Calculated properties

Ca2GaGe2 [P4/mbm] was studied in r2SCAN, where its unscreened Drude plasma frequency ħω_p equals 3.87 eV, its lowest of the three principal unscreened plasma energies equals 3.12 eV, its energy of the lowest-lying plasmon equals 13.16 eV, its −ε′/ε″ (633 nm) equals 0.12, its solar absorptance at zero transmittance equals 45 % and its visible light transmission (VLT) through a 10 nm film equals 25 %.
UGa₂ [P6/mmm] was studied in r2SCAN, where its Re εr at 633 nm wavelength equals 8.5 and its imaginary dielectric function ε2(633 nm) equals 23.
Sr2Ag4InGa3 [P-4m2] was studied in r2SCAN, where its width of the energy range where the principal components of Re ε differ in sign equals 0.00 eV and its average interband dielectric loss factor ε″ over the 800–2500 nm band equals 37.
Within r2SCAN, Bi12SnO20 [I23] is found to have a conduction-band Fröhlich electron–phonon coupling constant of 2.35, a stabilisation energy of the electron polaron of 112 meV, a polaron effective mass m*p (electron) of 1.2 m_0, a Fröhlich polaron coupling constant for holes of 2.80, a binding energy of the hole polaron of 135 meV and a hole-polaron mass m_pol of 2.2 m_0.
Mg₃NCl₂I [Pm] was studied in HSE06, where its computed bandgap energy equals 3.32 eV.
Within SCAN+rVV10, a neutral Ce vacancy (V_{Ce}) in CePd₂Ge₂ [I4/mmm] (25-atom supercell) is found to have a N(E) within ~0.4 eV of EF of 1.017 states/eV per atom, an electron spin polarization in an energy window around EF of 38.60 %, a net spin magnetisation per cell of 4.284 μB and a max. atomic spin moment ms of 0.854 μB.
cubic YB₆(110) covered by hexagonal Co(101̄0) was studied in r²SCAN+rVV10, where its W_sep equals 3.85 J m⁻², its shortest interatomic distance across the interface equals 2.06 Å and its CPD equals 1.17 eV.
yttrium disilicide (YSi₂) [P6/mmm] (+1.6% uniaxial deformation along [0001], cell otherwise fixed) was studied in PET-MAD-S 1.6 (machine-learned potential), where its wavenumber of the lowest-lying optical phonon at the Brillouin zone centre (negative if imaginary) equals 141.8 1/cm.
Within PET-OMat-S (machine-learned potential), Mn₃Co₂Ni₇ [Pmmm] is found to have an atomic volume of 11.2 Å3/atom.
Within r2SCAN, 193Ir Mössbauer spectroscopy of BaIr₂Si₂ [I4/mmm] is found to have an isomer shift at Ir nuclei with respect to a metallic Ir absorber of -0.09 mm/s.
Within PBE0, Mg on Al's site next to Mg on Al's site in theta-Al2O3 [C2/m] is found to have a (+1/0) defect level above the top of the valence band of 0.89 eV, a (0/−1) defect level above the top of the valence band of 1.09 eV and a (−1/−2) defect level above the top of the valence band of 1.39 eV.
Within HSE06, CaZn₂O₃ [Immm] (cell parameters taken from SrZn₂O₃) is found to have an average nearest-neighbor distance of 2.111 Å and a ⟨d⟩ from the Ca site to its 8 NNs of 2.654 Å.
Within r²SCAN+U, Mg₂MnSbO₆ [P1] is found to have a square root of the a-axis mean-square displacement of Sb at 298 K of 0.051 Å, an rms displacement u_rms of Sb along [010] at T = 298 K of 0.051 Å, a root-mean-square displacement of antimony along the c axis at 298 K of 0.052 Å, a square root of the a-axis mean-square displacement of O at 298 K of 0.069 Å, an rms displacement u_rms of O along [010] at T = 298 K of 0.068 Å and a root-mean-square displacement of oxygen along the c axis at 298 K of 0.071 Å.
Within r2SCAN, Sc₃AuGa₂ [P4/mmm] is found to have an ωp of 3.43 eV, a r.m.s. Fermi speed of 4.03 ×10⁵ m/s, a ρλ of 18.4 ×10⁻¹⁶ Ω m², a minimum plasma frequency of 2.74 eV, a maximum plasma frequency of 3.73 eV and a ρλ product along the best axis of 15.5 ×10⁻¹⁶ Ω m².
Within r²SCAN+rVV10 shifted to the HSE06 gap, C13H12AgN3O3 [P-1] is found to have a static refractive index n(0) of 1.80, an electronic contribution to the dielectric constant of 3.23, a real part of the complex refractive index at 589 nm of 1.85, a Δn (long-wavelength limit) of 0.387, a double refraction for 589 nm light of 0.447 and an Abbe value of 19.
CsCu2AuS2 [C2/m] was studied in r²SCAN+rVV10, where its VB1–VB2 splitting equals 0.09 eV.
Within r2SCAN, YNi₆P₄ [P6̄m2] is found to have a Ni–P nearest-neighbor distance of 2.23 Å and an Y–P nearest-neighbor distance of 2.80 Å.
C₁₈H₁₀Cl₂N₂O₂ [P1̄] was studied in r²SCAN+rVV10, where its elastic constant C44 equals 12.4 GPa, its elastic constant C55 equals 8.4 GPa, its elastic constant C66 equals 11.7 GPa, its elastic constant C14 equals 1.9 GPa, its elastic constant C15 equals -0.5 GPa and its elastic constant C16 equals 1.5 GPa.
Within MACE-MPA-0 (machine-learned potential), Ta₃Sb₂ [R3̄m] is found to have an elastic stiffness coefficient c11 of 193.5 GPa, an elastic stiffness coefficient c12 of 136.8 GPa, an elastic stiffness coefficient c13 of 84.03 GPa, an elastic stiffness coefficient c33 of 158.9 GPa and an elastic stiffness coefficient c44 of 8.60 GPa.
Within r²SCAN+rVV10 with HSE06 band edges, an O vacancy (V_{O}) in ZnMoTeO₆ [P2₁2₁2] (Wyckoff 4c, x = 0.15, y = 0.28, z = 0.57) is found to have a (+2/+1) defect level above the top of the valence band of 3.02 eV and a (+2/+1) defect level below the bottom of the conduction band of 1.11 eV.
CaGa₈ [I4/mmm] was studied in r2SCAN, where its 400–700 nm absorption cross section per volume of a sphere in water in the small-particle limit equals 4.3 μm²/μm³ and its 700–1350 nm absorption cross section per volume of a sphere in water in the small-particle limit equals 1.5 μm²/μm³.
Within PBEsol, a neutral P vacancy (V_{P}) (site 1 of 6) in GaAlBP₃ [P3m1] (48-atom supercell) is found to have a computed highest occupied to lowest unoccupied eigenvalue gap of 0.000 eV.
Si₂S₅ [P1̄] was studied in r²SCAN+rVV10, where its ρ_calc equals 2.07 g cm⁻³, its energy relative to competing phases equals 21 meV atom⁻¹ and its cohesive energy per atom equals 4.20 eV/atom.
Cs₃TlNi₂F₉ [P3̄m1] was studied in HSE06, where its computed minimum direct band gap equals 1.34 eV and its computed band gap with SOC equals 1.02 eV.
When unstrained AlSb (zincblende, F-43m) is measured, the thermal conductivity is 0.56 W/(cm K) (300 K). Within r2SCAN, B3 aluminum antimonide (+2.4% equibiaxial strain in (110)) is found to have a wavenumber of the lowest-lying optical phonon at the Brillouin zone centre (negative if imaginary) of 297.3 1/cm, a lattice thermal conductivity at 300 K, averaged over x, y and z of 66.36 W/m-K and a Tr(κL)/3 at 300 K with zero isotopic mass variance of 72.80 W/m-K.
Sc vacancy in SrSc2O4 [Pnma] (site 4c at 0.07 0.25 0.39, in the growth that favours it most) was studied in r²SCAN with HSE06 band edges (remark: further charges may be stable), where its ΔHf (EF = E_VBM + Eg/2) equals 1.23 eV.
Y replacing La next to Y replacing La (Y_{La}–Y_{La}) in hexagonal lanthanum oxide [P3̄m1] was studied in r2SCAN, where its relative energy of the most stable configuration found at 5.45 Å separation (q = 0, closest pair set to zero) equals 0.03 eV and its relative energy of the most stable configuration found at 5.51 Å separation (q = 0, closest pair set to zero) equals 0.05 eV.
When unstrained WOCl4 (I4) is measured, the volume is 23.94 Å³/atom (diffraction). WOCl4 [I4] (+1% biaxial strain in the (001) plane) was studied in r²SCAN+rVV10, where its atomic volume equals 23.5 Å3/atom.
La₃B₂N₄ [Immm] was studied in r²SCAN+SOC, where its ΔHf equals -1.52 eV/atom.
Within r2SCAN, Cs₄Au₃ [I4̄3d] is found to have a number of electrons in occupied 5p states per Cs atom of 6.0, a mean energy of the filled cesium 5p states measured from the Fermi level of -10.73 eV, a number of electrons in occupied 5d states per Au atom of 9.9 and a mean energy of the filled gold 5d states measured from the Fermi level of -4.22 eV.
Within r²SCAN+rVV10, monolayer GeS on HfTe2 is found to have a Wad (unrelaxed) of 0.290 J m⁻², a sheet-to-surface distance of 3.34 Å, a contact work function of 4.84 eV and a vacuum level with the sheet relative to that without it of 0.0325 eV.
When YAlO3 (perovskite, Pnma) is measured, the formation enthalpy is -1813.4 kJ/mol, or -3.7589 eV/atom (298 K). yttrium orthoaluminate (YAlO₃) [Imma] was studied in MACE-MPA-0 (machine-learned potential), where its ΔHf equals -3.43 eV/atom.